First-principles data

When Cl substituting for O in laurionite-type Pb(OH)I is calculated with DFT-HSE06, the ε(+1/−1) − E_v is 2.11 eV and the E_c − ε(+1/−1) is 1.57 eV.

We ran a learned potential, on a structure that the potential relaxed and DFT didn't on V2Ru2BeGe4As4 in Cmce and found that its equilibrium volume V_0 from ML force field relaxation only (no DFT relaxation) is 15.81 Å³/atom, its formation energy from a machine-learning potential on its own relaxed structure without DFT relaxation is -0.036 eV/atom and its MLIP energy above competing phases (MLIP-relaxed structure, no DFT relaxation) is 378 meV atom⁻¹.

When the (001) surface of TcAs4 in P-1 is calculated with DFT-r2SCAN, the E_surf is 0.7 J/m².

When Eu substituting for Ba in BaAl(BO3)F2 in P-62c is calculated with r2SCAN with HSE06 band edges, the zero-phonon line for electron capture in charge state +1 is 5.48 eV, the reorganization energy for electron capture by the q = +1 defect is 1.05 eV, the mean phonon energy ħω for electron capture at q = +1 is 58 meV, the HR factor S, lower limit (e⁻ capture, charge state +1) is 18.1, the classical barrier for nonradiative electron capture in the +1 charge state is 4.67 eV and the vertical emission energy for radiative electron capture by the +1 state is 4.43 eV.

When LaBrI2 in P21/m is calculated with PET-OMat-S (machine-learned potential) (remark: without LO-TO splitting), the ω_max(Γ) is 127 cm^-1.

When LiRhZnSn in F-43m is calculated with DFT-r2SCAN, the reflection dip wavelength λ_dip is 620 nm and the dip reflectance is 37 %.

We ran DFT-r2SCAN on Cu2CdSnSe2S2 in Fmm2 and found that its mean atomic volume is 23 Å³/atom.

We ran r2SCAN+rVV10 on Sc2TeSe2 in Immm and found that its principal EFG component V_zz at the Sc site is -0.27 ×10²¹ V/m², its EFG asymmetry parameter η at the Sc site is 0.57, its magnitude of C_Q(Sc) is 1.45 MHz, its maximum scandium nuclear quadrupole resonance (NQR) frequency is 0.300 MHz, its principal EFG component V_zz at the Te site is -10.3 ×10²¹ V/m² and its EFG asymmetry parameter η at the Te site is 0.26.

When NbRuSi2 in Pnnm is calculated with DFT-r2SCAN, the calculated bandgap is 0.0 eV.

When 2H-MoS2 is calculated with r2SCAN+rVV10 and r2SCAN, the α_e is 0.009, the binding energy of the electron polaron is 0.43 meV, the polaronic electron mass is 0.64 m_e, the α_h is 0.009, the polaron binding energy E_p (holes) is 0.47 meV and the m_pol (holes) is 0.75 m_e.

When NpCl2F in Cm is calculated with r2SCAN+rVV10, the nearest-neighbour Np–F distance is 2.36 Å, the nearest-neighbour Cl–F distance is 2.91 Å and the nearest-neighbour Np–Cl distance is 2.91 Å.

We ran r2SCAN+rVV10 on CsPuSeS in R3m and found that its basal-plane hole effective mass is 0.47 m_e.

When CrMoSiO6 in P42nm is calculated with r2SCAN+U, the average vibrational frequency of the chromium atoms is 324 cm^-1, the average vibrational frequency of the molybdenum atoms is 266 cm^-1, the average vibrational frequency of the silicon atoms is 464 cm^-1 and the average vibrational frequency of the oxygen atoms is 523 cm^-1.

When Al substituting for Si in SiTe2 in C2/c (substituted fraction x = 1/12) is calculated with DFT-PBEsol, the calculated gap between the highest occupied and lowest unoccupied levels is 0.000 eV.

When Ca5TaN5 in Pbcm is calculated with DFT-r2SCAN, the heat capacity per unit mass at constant volume and 298 K is 0.494 J/(g K).

We ran HSE06 with spin-orbit coupling on hashemite (BaCrO4) and found that its calculated bandgap is 4.4 eV. In the lab, it shows a band gap of 2.63 eV.

When Dy2O2(SO4) in C2/c (at 600 kelvin) is calculated with DFT-r2SCAN, the median phonon group velocity (heat-carrying modes, κ_max direction) is 1.8 km s⁻¹ and the median relaxation time of heat-carrying phonons along the highest-κ direction is 2.2 ps.

When PdTiTeO6 in P-31c is calculated with DFT-HSE06, the calculated bandgap is 3.1 eV.

When substitutional Se at the SiO2/Si(111) interface, Si site, abrupt interface model (1.95 x 10^14 cm^-2) is calculated with DFT-r2SCAN (remark: another sort of site lies lower; energies inside the oxide are probably several eV too high; a lone dopant may differ; an idealized interface; this method failed its lab check), the site energy when replacing oxygen in the interior of SiO2, with the main interface site taken as zero is -0.74 eV.

We ran PET-MAD-S 1.6 (machine-learned potential) on CsAg3Se2 in P-3m1 (remark: doubtful: it relaxed to a cell whose proportions differ from the given one's by over 8%) and found that its lowest ω_opt(Γ) (< 0 if imaginary) is 47.01 cm^-1.

When α-PbO in P4/nmm is calculated with HSE06 + SOC, the σ_aa/τ at zero doping and T = 900 K is 0.00011 ×10¹⁸ per Ω m s and the σ_c/τ (undoped, 900 K) is 0.00011 ×10¹⁸ per Ω m s.

When Sc3PtGa2AlGe2 in Amm2 is calculated with DFT-r2SCAN, the bulk modulus is 109 GPa.

When HfZrAg in P4/nmm is calculated with DFT-r2SCAN, the bulk modulus is 115 GPa.

We ran DFT-r2SCAN on Cu2CoSnSe4 in I-42m and found that its centroid of the phonon DOS is 147 cm^-1, its Debye temp. (from avg. phonon frequency) is 282 K, its largest phonon DOS gap is 9 cm^-1, its ZPVE is 27.3 meV atom⁻¹ and its heat capacity per unit mass at constant volume and 298 K is 0.306 J/(g K). In experiments on it, the Debye temperature is 236 K (stannite, ceramic, 97% dense, 300 K, from elastic constants, ultrasonic).